Computed values

Calculations on Sc$_3$ZnO (space group P6$_3$/m) with DFT (r2SCAN) yield a density of states at the Fermi energy of 0.29 per eV per atom.

With r2SCAN + SOC, we obtain for mobile holes (h⁺) in rock-salt GeSe (space group Fm-3m) (remark: The undoped crystal's own electrons and holes change the coefficient by 10 μV/K or more up to 10¹⁸ per cm³ at 300 K, up to 10¹⁹ at 600 K and up to 10¹⁹ at 900 K, and the second set's often at heavier doping and lower temperature too. Those values hang on the gap, and on giving electrons and holes the same relaxation time. r2SCAN usually makes a gap too narrow. HSE06 gives these bands a gap of 0.14 eV) an absolute Seebeck coefficient S(T = 900 K) at doping level N = 1e+18 cm⁻³ of 34 uV/K, an absolute Seebeck coefficient S(T = 900 K) at doping level N = 1e+19 cm⁻³ of 78 uV/K and an absolute Seebeck coefficient S(T = 900 K) at doping level N = 1e+20 cm⁻³ of 155 uV/K.

As measured, Zr3N4 (I-43d) has a volume of 10.94 Å³/atom (diffraction). With DFT (r2SCAN), we obtain for c-Zr$_3$N$_4$ a V/N of 11.1 Å^3/atom.

Calculations on SrLaIn$_2$ (space group P4/mmm) with DFT (r2SCAN) yield an average volume of strontium atoms by Bader partitioning of 21.1 Å³, an average volume of lanthanum atoms by Bader partitioning of 27.2 Å³ and an average volume of indium atoms by Bader partitioning of 40.0 Å³.